[r2SCAN hyperfine tensors] diamond NV⁻ centre in a 2.27% ¹³C nuclear spin bath: number of nuclear memories per center = 0.904
[r2SCAN+rVV10] Hg2CdZnTe4 in I-42m: net magnetization = 0.00 Bohr magnetons per atom
[PBEsol] B2 TiRu: a = 3.046 Å, ρ = 8.751 g/cm³, mean nearest-neighbour distance = 2.638 Å, smallest first-neighbour distance of titanium = 2.638 Å, maximum distance from Ti to its first-shell neighbors = 2.638 Å [measured: a = 3.06 Å]
[PBE] tetragonal Y2RhPt5 in I4122: ρ = 15.03 g/cm³, decomposition energy (negative if stable) = 13 meV/atom, atomization energy per atom = 6.13 eV per atom, total density of states (TDOS) at EF = 0.88 per eV per atom
[PBEsol] KLiSe in P4/nmm, +1.5% biaxial strain in the (110) plane (remark: without LO-TO splitting): highest Γ-point phonon frequency = 369 cm⁻¹
[r2SCAN+U] orthorhombic MnO2 in Pbca: decomposition energy (negative if stable) = 44 meV/atom
[r2SCAN+rVV10] tetragonal ScMoCrGa in P42/mmc: electron density-of-states effective mass = 2.72 m₀, electron effective mass in the lightest direction = 0.89 m₀, maximum directional electron effective mass = 1.11 m₀, interband spacing to the next-higher band at the electron band edge = 0.40 eV, hole DOS mass = 3.17 m₀, minimum eigenvalue of the hole effective-mass tensor = 1.09 m₀
[HSE06, of the electrons alone, at long wavelengths] cubic Tl3YF6 in Fm-3m: birefringence magnitude = 0.000, index of refraction (n) = 1.630
[r2SCAN+U] rhombohedral TiVF6 in R3: net magnetization = 0.38 Bohr magnetons per atom
[PBEsol] tetragonal ZrTiN2 in P4/mmm: vL (polycrystal) = 8.848 km/s, transverse acoustic velocity vT in polycrystalline form = 5.168 km/s, ΘD (elastic) = 774.2 K
[PBEsol] rhombohedral BeHgS2 in R3m, uniaxial strain ε = +1.2% along [0001]: hole conductivity effective mass (directional harmonic mean) = 0.302 m₀, arithmetic mean of the Voigt and Reuss shear moduli = 29.75 GPa, Young's modulus E in the Hill approximation = 78.00 GPa, c11 = 95.27 GPa, c12 = 41.34 GPa
[r2SCAN+rVV10] tetragonal CaRh2Si2 in I4/mmm, element: Ca: main component Vzz of the calcium EFG tensor = -2.04 10²¹ V/m², EFG asymmetry parameter η at Ca = 0.00, ⁴³Ca quadrupolar coupling constant = 2.01 MHz, ⁴³Ca NQR frequency (±5/2 ↔ ±7/2) = 0.43 MHz
[PBE+D3(BJ)] tetragonal BaSnF4 (remark: doubtful): hole conductivity effective mass (directional harmonic mean) = 2.145 m₀
[G₀W₀@r2SCAN, before the exciton] MgAl2H8 in P2: theoretical fundamental gap from G0W0 without electron–hole interaction = 6.15 eV
[r2SCAN+rVV10] rhombohedral Ba2La6O11 in R-3m: net magnetization = 0.00 Bohr magnetons per atom
[r2SCAN] rhombohedral WMoC in R3m: atomic volume = 12.4 Å3/atom
[r2SCAN] wurtzite GaN in P63mc, -1.6% biaxial strain in the (11-20) plane: theoretical minimum direct energy gap = 2.452 eV [measured: unstrained GaN (wurtzite, P63mc): band gap = 3.39 eV (298 K)]
[HSE06] trigonal SrGeTeO6 in P312: heat of formation = -1.84 eV per atom
[r2SCAN+rVV10 with independent particles and HSE06's gap] Ga4SeS3 in P3m1: high-frequency dielectric constant ε∞ in the independent-particle approximation = 6.40, spread of the absorption onset energy E_onset between polarisations = 1.06 eV, photovoltaic efficiency limit for an absorber thickness of 500 nm = 11.8 %, α(589 nm) = 0.00 per μm
[PET-OMAD-S (machine-learned potential)] In2AlN3 in P-3m1: c44 = 108.9 GPa, Poisson's ratio (Hill) = 0.246, vL (polycrystal) = 6.781 km/s, transverse acoustic velocity vT in polycrystalline form = 3.934 km/s, ΘD (elastic) = 582.2 K
[r2SCAN] orthorhombic Ho2ScTaO7 in Imma: atomic volume = 12.4 Å3/atom
[r2SCAN] orthorhombic RbMnFeS3 in Ama2: ρ = 3.24 g/cm³, decomposition energy (negative if stable) = 76 meV/atom, atomization energy per atom = 3.92 eV per atom
[PET-MAD-S 1.6+D3(BJ) (machine-learned potential)] rhombohedral ZnGeN2 in R-3m, biaxially strained by -3.6% in the (0001) plane: minimum optical phonon frequency ω_min at the Γ point (imaginary modes negative) = 123.1 cm⁻¹, orientation-averaged phonon thermal conductivity at room temperature = 13.61 W/(m·K), basal-plane (⊥ c) lattice thermal conductivity at room temperature = 16.01 W/(m·K), κL along the c axis at room temperature = 8.809 W/(m·K), average lattice thermal conductivity of the isotopically pure crystal at room temperature = 14.16 W/(m·K)
[r2SCAN] tetragonal HfCoGa5 in P4/nmm: net magnetization = 0.10 Bohr magnetons per atom
[r2SCAN+U] 2H-CuCoO2: atomic volume = 9.8 Å3/atom [measured: CuCoO2 (R-3m): volume = 10.05 Å³/atom (diffraction)]
[LDA] monoclinic Ga4Al2As5Sb in Pm, Bi substitutional on Sb, on 1 of 4 sublattice sites: theoretical electronic gap between occupied and empty levels = 0.063 eV
[HSE06] rhombohedral PbTeO3 in R3m: net magnetization = 0.00 Bohr magnetons per atom
[r2SCAN] trigonal Li7Sc3Zr3S13 in P3m1: heat of formation = -1.83 eV per atom
[r2SCAN] hexagonal Mg2In in P-62m: atomic volume = 22.6 Å3/atom
[r2SCAN] cryolite-type Na3TiF6 (remark: the magnetic order is undecided): largest site-resolved magnetic moment = 0.71 μB, saturation magnetization = 0.09 T, FM stabilisation energy against the most favourable competing order = 0.0 meV per magnetic atom
[r2SCAN] cubic KHg3 in Pm-3m: ρ = 8.92 g/cm³, decomposition energy (negative if stable) = 39 meV/atom, atomization energy per atom = 0.78 eV per atom, total density of states (TDOS) at EF = 0.39 per eV per atom
[r2SCAN+U] rhombohedral LiMoO2 in R-3m: saturation magnetization = 0.00 T, FM stabilisation energy against the most favourable competing order = -229 meV per magnetic atom